formula & space group & case & lab value & theory & mean atomic volume [Å^3/atom] \\
\hline
WNb₆ & C2/m, No. 12 & - & - & GFN1-xTB (tight binding) & 18.4 \\
Bi₂ZnNb₆ & P6̄2m, No. 189 & - & - & r2SCAN meta-GGA & 19.6 \\
CoF₂ (cobalt(II) fluoride) & P4₂/mnm, No. 136 & - & volume = 11.69 Å³/atom (diffraction) & optB88-vdW & 11.8 \\
WErHoB₆ & P6mm, No. 183 & - & - & r²SCAN+rVV10 & 10.4 \\
TaNbCo4 & F-43m & 1 + 1 superlattice & - & r2SCAN meta-GGA & 12.4 \\
Sc₆C₂SeS₃ & C2/m, No. 12 & - & - & r2SCAN meta-GGA & 16.6 \\
Al₂ZrSi & I4̄m2, No. 119 & - & - & r2SCAN meta-GGA & 16.4 \\
CBrN & R3m, No. 160 & - & - & HSE06+D3 & 23.9 \\
MgLaNaTeO₆ & P2₁/m, No. 11 & - & - & r2SCAN meta-GGA & 12.1 \\
ZnCP₂ & R3̄m, No. 166 & - & - & PBEsol+D3(BJ) & 17.1 \\
Pt₆Pd₅Ta & Immm, No. 71 & - & - & r2SCAN meta-GGA & 15.2 \\
CuLuAs₂ & P4/nmm, No. 129 & - & - & r2SCAN meta-GGA & 17.9 \\